Computed values

Si: the Si(001) surface with 1 C, 2 Ge and 1 H added, structure 34aa2a by r2SCAN => energy difference ΔE with respect to the starting configuration -0.74 eV
rock-salt strontium monoselenide (Fm$\bar{3}$m), under uniaxial strain of -2.4% in the [110] direction by r2SCAN+D3(BJ) => harmonic mean of the directional hole effective masses 0.460 m₀, E$_{strain}$ 4.068 meV/atom, axial stress under uniaxial loading (tensile positive) -1.649 GPa
iron thiosilicate (Fe$_2$SiS$_4$) (Fd$\bar{3}$m) by r2SCAN => volume per atom 17.4 Å3/atom [observed: Fe2SiS4 (Pnma): volume = 18.54 Å³/atom (diffraction)]
YScGaN$_3$ (Imm2), keeping the YScAlN$_3$ lattice by PBEsol => harmonic mean of the directional hole effective masses 0.475 m₀
fcc copper, (001)-plane biaxial strain: -0.75% by r2SCAN => ρ$_{0λ}$ within the basal plane 6.538 10⁻¹⁶ Ω m², c-axis resistivity–mean free path product 6.498 10⁻¹⁶ Ω m², E$_{strain}$ 0.728 meV/atom, mean biaxial stress (tension positive) -1.288 GPa
NiSi$_4$ (R$\bar{3}$m) by r2SCAN => volume per atom 16.6 Å3/atom
disodium disilicate (Na$_2$Si$_2$O$_5$) (Ccc2) by DD-r2SCANH => calculated VBM–CBM gap 9.00 eV
Rb$_2$PdSe$_2$S$_4$ (P4$_2$/m) by PBEsol => calculated VBM–CBM gap 1.07 eV
In$_4$As$_3$N (P$\bar{4}$3m) by PET-OMAD-S (machine-learned potential) => arithmetic mean of the Voigt and Reuss shear moduli 29.31 GPa, aggregate Young's modulus Y (VRH) 76.72 GPa, highest Γ-point phonon frequency of the simulation cell 415.2 cm-1, InAs–InN mixing energy (F$\bar{4}$3m endmembers as reference) 109.3 meV/atom, Poisson's ratio from the Hill-averaged bulk and shear moduli 0.309, calculated Vickers hardness (empirical relation) 4.425 GPa
WMo$_2$Se$_6$ (P$\bar{6}$2m) by HSE06 => calculated minimum direct band gap 1.78 eV
SrTiF6 (R-3) by HSE06 => calculated VBM–CBM gap 7.21 eV
TaNbN$_2$ (P$\bar{6}$) by PET-MAD-S 1.6 (machine-learned potential) => min. optical phonon freq. at Γ (imag. as negative) 150.3 cm-1